r²SCAN run on Ir2S3 (iridium(III) sulfide) (Pbcn) finished: net magnetic moment = 0.00 μB per atom
HSE run on ordered MgTe0.75S0.25 (P-43m) finished: calculated band gap = 2.84 eV
PBEsol+DMFT run on PdTe4Ti (P-3m1) finished: calculated band gap = 0.00 eV
r²SCAN run on Sr3MoO6 (R-3) finished: highest phonon frequency = 755 cm-1, mean phonon frequency = 308 cm-1, Debye temperature of the mean phonon frequency = 590 K, widest phonon gap = 53 cm-1, zero point energy = 57.2 meV/atom, isochoric specific heat at 298 K = 0.445 J/(g K)
r²SCAN+rVV10 run on Fr4Se4Zr (I-42m) finished: formation energy = -1.47 eV per atom
MACE-MPA-0 (machine-learned potential) run on CuHf4Zn (P4/mmm) finished: shear modulus (Hill average) = 55.24 GPa, Young's modulus (Hill average) = 143.2 GPa, elastic constant C11 = 187.6 GPa, elastic constant C12 = 60.71 GPa, elastic constant C13 = 101.9 GPa, elastic constant C33 = 147.5 GPa
r²SCAN+U run on Ca3Mn2O14Si4 (C2/c) finished: elastic constant (C11) = 144 GPa, elastic constant (C12) = 63.5 GPa, elastic constant (C13) = 65.4 GPa, elastic constant (C22) = 168 GPa, elastic constant (C23) = 65.8 GPa, elastic constant (C33) = 195 GPa
r²SCAN run on La2O2(CO3) (lanthanum oxycarbonate) (Ama2) finished: hole mass (along c) = 1.6 m_e, hole mass (along b) = 2.1 m_e, hole mass (along a) = 22 m_e
r²SCAN run on Ag2CuPt5 (I4/mmm) finished: permittivity at 633 nm (ε1) = -17, permittivity at 633 nm (ε2) = 22
r²SCAN run on AgLa2Zn (Pmm2) finished: resistivity times mean free path along worst axis = 21.9 ×10⁻¹⁶ Ω m²
r²SCAN run on Ni2HfGa (Fm-3m) finished: zero point swelling = 0.39 % of volume, volume at 300 K = 13.83 Å³/atom, density at 300 K = 10.98 g/cm³, static bulk modulus = 176 GPa, bulk modulus at 0 K = 174 GPa, bulk modulus at 300 K = 168 GPa [experiment: volume 13.81 Å³/atom (diffraction)]
r²SCAN run on CrHfMo (Imma) finished: largest spin moment within a sphere = 1.91 μB, best other order less best altermagnet = -31 meV per magnetic atom